{"compound": "triclinic C9H17NO2", "space_group": "P-1", "method": "r²SCAN+rVV10 shifted to the HSE06 gap", "n∞": 1.62, "ε∞": 2.64, "n(589 nm)": 1.64, "long-wavelength Δn": 0.067, "589 nm birefringence": 0.071, "constringence": 69}
{"compound": "hexagonal La2O2S", "method": "DFT (r2SCAN)", "ωLO,max [cm⁻¹]": 521}
{"compound": "trigonal Rb2PbF6(01-11) surface", "space_group": "P-3m1", "method": "DFT (r2SCAN)", "surface energy [J/m²]": 0.2}
{"compound": "Pd5Au6Sn", "space_group": "Immm", "method": "DFT (r2SCAN)", "free-carrier plasma frequency [eV]": 5.22, "root-mean-square Fermi velocity [×10⁵ m/s]": 7.01, "ρλ [×10⁻¹⁶ Ω m²]": 13.6, "ħω_p,min [eV]": 5.15, "ħω_p (max) [eV]": 5.34, "ρλ product along the best axis [×10⁻¹⁶ Ω m²]": 13.3}
{"compound": "HfAu4Cd", "space_group": "C2/m", "method": "MACE-MPA-0 (machine-learned potential)", "remark": "without LO-TO splitting", "maximum zone-center phonon frequency (no LO-TO splitting) [cm⁻¹]": 149}
{"compound": "MgZn(TeO3)2", "space_group": "C2/c", "method": "DFT (r2SCAN)", "electron DOS mass mde [mₑ]": 2.3, "NC (300 K) [cm⁻³]": 8.6e+19, "energy separation between the two lowest conduction bands [eV]": 0.00, "effective mass (holes) [mₑ]": 2.2, "hole density-of-states effective mass [mₑ]": 4.2, "effective density of states at the valence band edge at 300 K [cm⁻³]": 2.2e+20}
{"compound": "tetragonal Ba2CaAg2", "space_group": "P4/mbm", "system": "neutral Ba-site vacancy, Ba-rich", "method": "DFT (r2SCAN)", "defect formation energy without geometry optimisation [eV]": 1.92}
{"compound": "tetragonal Ti3CrMn4", "space_group": "P4/mmm", "method": "DFT (r2SCAN)", "real relative permittivity (n² − k²) at 633 nm": 0.69, "imaginary part of the relative permittivity at 633 nm": 14}
{"compound": "monoclinic C8H4B2S6", "space_group": "P21/c", "method": "r²SCAN+rVV10", "effective mass of electrons along the crystallographic b axis [mₑ]": 2.9, "effective mass of electrons at an angle of 21° to [101] [mₑ]": 6.4, "effective mass of electrons at an angle of 23° to [10−1] [mₑ]": 10}
{"compound": "Ca3IrN3", "space_group": "Cmcm", "method": "DFT (r2SCAN)", "calculated bandgap [eV]": 0.0}
{"compound": "monoclinic SrCaGe2N2", "space_group": "P21/m", "system": "superlattice with 2/2 periodicity", "method": "MACE-MPA-0 (machine-learned potential)", "compression modulus [GPa]": 63}
{"compound": "Mn3RhAs4", "space_group": "P2/m", "method": "DFT (r2SCAN)", "resistivity–mean free path product along the worst axis [×10⁻¹⁶ Ω m²]": 20.8, "current spin polarisation P [%]": 83}
{"compound": "Ca2MgSi2O7", "space_group": "P-421m", "method": "DFT (r2SCAN)", "remark": "without LO-TO splitting", "maximum zone-center phonon frequency (no LO-TO splitting) [cm⁻¹]": 1025}
{"compound": "tetragonal Li2AlBSe4", "space_group": "I-4", "method": "HISS", "lowest q = 0 optical phonon frequency ν_opt (minus sign if imaginary) [cm⁻¹]": 87.52}
{"compound": "Pmc21 AlInN2(010) [wurtzite (10-10)] on P63mc ZnO(10-10)", "method": "r²SCAN+rVV10", "work of separation (WoS) [J/m²]": 3.25, "minimum interfacial distance [Å]": 1.98, "interfacial dipole [eV]": -0.510}
{"compound": "trigonal Sn3SeS2", "space_group": "P-3m1", "system": "mobile holes (h⁺)", "method": "HSE06 + SOC", "max. power factor/τ (Seebeck magnitude ≥ 100 μV/K, T = 600 K) [×10¹⁰ W/(m K² s)]": 30, "max. power factor/τ (Seebeck magnitude ≥ 100 μV/K, T = 900 K) [×10¹⁰ W/(m K² s)]": 82}
{"compound": "rhombohedral CuMgTi(PO4)3", "space_group": "R3c", "method": "DFT (r2SCAN)", "B/G": 2.09, "P-wave velocity VP [km s⁻¹]": 8.25, "S-wave velocity VS [km s⁻¹]": 4.46, "average sound speed v_avg [km s⁻¹]": 4.98, "Debye temp. [K]": 651, "minimum phonon thermal conductivity [W/m·K]": 1.8}
{"compound": "tetragonal Ba3Hf2Se7", "space_group": "I4/mmm", "method": "r²SCAN and r²SCAN+rVV10", "ωLO,max [cm⁻¹]": 276}
{"compound": "rhombohedral Sc3InGaN5", "space_group": "R3m", "method": "DFT-PBEsol", "remark": "doubtful", "average lattice thermal conductivity at 300 K [W/m·K]": 7.049, "lattice thermal conductivity parallel to c (300 K) [W/m·K]": 4.045, "average κL at 300 K (isotopically pure) [W/m·K]": 7.071}
{"compound": "tetragonal HfZr3O8", "space_group": "I-42m", "system": "conduction-band electrons", "method": "r²SCAN + SOC", "max. power factor/τ (Seebeck magnitude ≥ 100 μV/K, T = 300 K) [×10¹⁰ W/(m K² s)]": 4.6}
{"compound": "monoclinic AgCdAlTe3", "space_group": "Cm", "method": "DFT (r2SCAN)", "refractive index for light polarized along the b axis": 2.757, "index of refraction (polarization at polar angle 65° from z, azimuth 0° from x)": 2.775, "n (E ∥ c)": 2.794}
{"compound": "hexagonal HfMn6Sn6", "space_group": "P6/mmm", "method": "PBEsol+DMFT", "calculated bandgap [eV]": 0.0}
{"compound": "rhombohedral HgZnSeS", "space_group": "R3m", "method": "r²SCAN+rVV10", "net magnetization [μB per atom]": 0.0}
{"compound": "cubic ZrS2", "space_group": "Fd-3m", "method": "DFT (r2SCAN)", "compression modulus [GPa]": 44, "experiment": "ZrS2 (P-3m1): bulk modulus 32.7 GPa (powder, synchrotron XRD without pressure medium)"}
{"compound": "orthorhombic InGaN2", "space_group": "Pmc21", "system": "In-on-Ga antisite, in equilibrium with the host's decomposition products", "method": "r²SCAN with HSE06 band edges", "formation energy at the VBM for charge state 0 [eV]": 0.13}
{"compound": "trigonal BaCa2MgSi2O8", "space_group": "P-3m1", "system": "mobile holes (h⁺)", "method": "HSE06 + SOC", "300 K Seebeck coefficient when doped to 1e+18 carriers per cubic centimeter [μV K⁻¹]": 646, "300 K Seebeck coefficient when doped to 1e+19 carriers per cubic centimeter [μV K⁻¹]": 448, "300 K Seebeck coefficient when doped to 1e+20 carriers per cubic centimeter [μV K⁻¹]": 256, "300 K Seebeck coefficient when doped to 1e+21 carriers per cubic centimeter [μV K⁻¹]": 118}
{"compound": "Cu6Hg3As4S12", "space_group": "R3", "method": "DFT (r2SCAN)", "electron DOS mass mde [mₑ]": 0.15, "NC (300 K) [cm⁻³]": 1.5e+18, "energy separation between the two lowest conduction bands [eV]": 0.95, "effective mass (holes) [mₑ]": 0.78, "hole density-of-states effective mass [mₑ]": 1.5, "effective density of states at the valence band edge at 300 K [cm⁻³]": 4.8e+19}
{"compound": "monoclinic Bi2NiS5", "space_group": "C2/m", "method": "r²SCAN+rVV10", "average volume per atom [Å^3/atom]": 21}
{"compound": "NaGeNbO5", "space_group": "C2/c", "method": "DFT (r2SCAN)", "energy above hull (E_hull) [meV per atom]": 0.0, "cohesion energy [eV/atom]": 5.60, "calculated density [g/cm³]": 4.34}
{"compound": "monoclinic C13H10BF2N3", "space_group": "Cc", "method": "r²SCAN+rVV10", "electron DOS mass mde [mₑ]": 5.1, "NC (300 K) [cm⁻³]": 2.9e+20, "energy separation between the two lowest conduction bands [eV]": 0.15, "effective mass (holes) [mₑ]": 11, "hole density-of-states effective mass [mₑ]": 10, "effective density of states at the valence band edge at 300 K [cm⁻³]": 8e+20}
{"compound": "orthorhombic MoCr2Ga", "space_group": "Ama2", "method": "DFT (r2SCAN)", "resistivity–mean free path product along the worst axis [×10⁻¹⁶ Ω m²]": 21.0}
{"compound": "Ta2NbN3", "space_group": "Cm", "method": "PET-OMAD-S (machine-learned potential)", "lowest q = 0 optical phonon frequency ν_opt (minus sign if imaginary) [cm⁻¹]": 158.2}